strontium indium sulfide (SrIn₂S₄) [Fddd] | DFT-HSE06 | theoretical band gap 3.19 eV
mercury titanium tantalum fluoride (HgTi₄TaF₄) [R3m] | r²SCAN+rVV10 | volume 14.9 Å³/atom
Heusler Fe2TiSn [Fm-3m], double counting: fixed, kelvin: 600 | PBEsol+DMFT at 600 K with a fixed double counting | magnetic ions' share of the states at the poorer edge of the gap by DMFT, taken as 0 if there is no gap or a wide band sets it 0.0 %
marcasite FeS₂ [Pnnm] | DFT-PBEsol | shear modulus (Hill average) 140.1 GPa | Young's modulus (Hill average) 331.4 GPa | Poisson's ratio (Hill average) 0.182 | longitudinal speed of sound in a polycrystal 8.394 km/s | transverse speed of sound in a polycrystal 5.231 km/s; vs experiment: FeS2 (Pa-3): longitudinal speed of sound 7.865 km/s (295 K, Voigt-Reuss-Hill average of measured elastic constants); FeS2 (pyrite, Pa-3): shear modulus 125.8 GPa, Young's modulus 286.8 GPa (298 K, average value), Poisson's ratio 0.15, transverse speed of sound 5.03 km/s
hcp Mg [P6₃/mmc] | DFT-PBEsol | resistivity times mean free path, ρλ (along c) 8.941 10⁻¹⁶ Ω m²
aluminum rhodium oxide (AlRhO₃) [R3m], temperature: 300, grain: 20 | DFT-r2SCAN | share of the heat-carrying phonons' scattering that is by four-phonon collisions at 300 K by the Boltzmann equation in r2SCAN 2 % | free path beyond which half of the heat is carried at 300 K by the Boltzmann equation in r2SCAN 121.7 nm
LaNi2Sb2 [P4/nmm] | DFT-r2SCAN | highest vibration at Γ, without the longitudinal shift 220 cm⁻¹ | lowest optical vibration -19 cm⁻¹
cesium barium iodide (Cs₄BaI₆) [I4/mmm] | DFT-r2SCAN | net magnetic moment 0.00 μB/atom
MnBr3 [P-1] | r²SCAN+rVV10 | volume 27.3 Å³/atom
ordered Ge₀.₂₅Si₀.₇₅ [P-4m2] | DFT-PBEsol | bulk modulus 88 GPa
K4Cu2Te5 [Imm2] | DFT-r2SCAN | density 4.26 g/cm³ | energy above competing phases 33 meV/atom | cohesive energy 2.80 eV/atom | states at Fermi level 0.02 per eV per atom
Ba₂SbCl [Pnma] | DD-r²SCANH with spin-orbit coupling | theoretical band gap 1.50 eV
orthorhombic perovskite TmScO₃ | r²SCAN, harmonic | lowest optical phonon at Γ (negative if imaginary) by r2SCAN 76 cm⁻¹ | highest phonon at Γ without the LO shift by r2SCAN 678 cm⁻¹ | lowest phonon among the waves that double the cell (negative if imaginary) by r2SCAN -16 cm⁻¹ | most imaginary phonon (negative, or 0 if there is none) by r2SCAN -16 cm⁻¹ | top of the phonon spectrum by r2SCAN 716 cm⁻¹
Na₂SiN₂ [Ibam] | DFT-HSE06 | net magnetic moment 0.00 μB/atom
ZnO [F-43m], +2.4% biaxial strain in the (001) plane | PET-OMat-S+D3(BJ) (machine-learned potential) | lowest optical phonon at the zone centre (negative if imaginary) 350.2 cm⁻¹ | mean lattice thermal conductivity at 300 K 50.51 W/(m K) | lattice thermal conductivity across the c axis at 300 K 50.18 W/(m K) | lattice thermal conductivity along the c axis at 300 K 51.16 W/(m K) | mean lattice thermal conductivity at 300 K with a single isotope of each element 55.59 W/(m K); vs experiment: unstrained ZnO (P63mc): thermal conductivity 54 W/(m K) (single crystal, along c, 300 K); unstrained ZnO (wurtzite, P63mc): thermal conductivity 0.54 W/(cm K) (approximate value), thermal conductivity 60 W/(m K) (in the basal plane)
potassium thallium aluminum selenide (KTlAl₂Se₄) [I422] | r²SCAN+rVV10 | density 4.97 g/cm³ | energy above competing phases 10 meV/atom | cohesive energy 3.79 eV/atom
lithium nickel oxide (LiNiO₂) [P2₁/c], u: 12.0, double counting: following, kelvin: 600 | PBEsol+DMFT at 600 K with U = 12 eV, paramagnetic | paramagnet's gap by DMFT 0.0 eV | paramagnet's largest lasting local moment along one axis by DMFT 1.0 μB | largest instantaneous local moment along one axis by DMFT 1.40 μB; vs experiment: LiNiO2 (R-3m): band gap 0.4 eV (powder)
AsTeI [P-3m1] | r²SCAN+rVV10 | theoretical band gap 1.03 eV
Heusler Ru2TiSn [Fm-3m] | DFT-r2SCAN | density 10.02 g/cm³ | cohesive energy 5.78 eV/atom
GeI₂ [Fd-3m], start: r²SCAN | G₀W₀@r²SCAN | least direct gap by G0W0 from r2SCAN 3.34 eV | excess of the least direct gap over the band gap by G0W0 from r2SCAN 0.13 eV; vs experiment: GeI2 (P-3m1): band gap 2.59 eV (optical measurement)
thallium strontium iron oxide (TlSrFe₄O₇) [R3m] | DFT-r2SCAN | theoretical band gap 0.91 eV
D023 ZrAl3 [I4/mmm] | r²SCAN, from the optical spectrum | plasma energy of the free electrons 4.44 eV
ordered Ga₀.₅Al₀.₅As [P3m1], +3.6% uniaxial strain along [0001] | DFT-PBEsol | mean transverse strain -0.625 %
intermetallic CuNiMnIn [P4/nmm], 1 + 1 superlattice | DFT-PBEsol | formation energy 0.01 eV/atom
VNbC2 [P-6m2], (11-20) surface, 4.4 Å film | DFT-PBEsol (remark: doubtful) | density of states within about 0.2 eV of the Fermi level 0.745 states/eV per atom
MgAl2TiO6 [R3] | G₀W₀@r²SCAN, before the exciton | theoretical band gap by G0W0, before the exciton 6.22 eV
rock salt LaP, +3% biaxial strain in the (001) plane, other dimensions held | DFT-PBEsol | lowest optical phonon at the zone centre (negative if imaginary) 122.2 cm⁻¹
KBaTeBr [R3m] | vdW-DF-cx | net magnetic moment 0.00 μB/atom
intermetallic Ta₂RhAl₅ [P4/mmm], on the lattice of W2RhAl5 | DFT-PBEsol | density of states within about 0.2 eV of the Fermi level 0.526 states/eV per atom
intermetallic TiRhAl₂ [P4/mmm] | DFT-PBEsol (remark: without LO-TO splitting) | highest zone-center phonon frequency 388 cm-1
rhenium technetium carbide (ReTc₂C) [P-6m2] | DFT-r2SCAN | volume 12.1 Å³/atom
CaLu2Co2 [R-3m] | DFT-r2SCAN | formation energy -0.08 eV/atom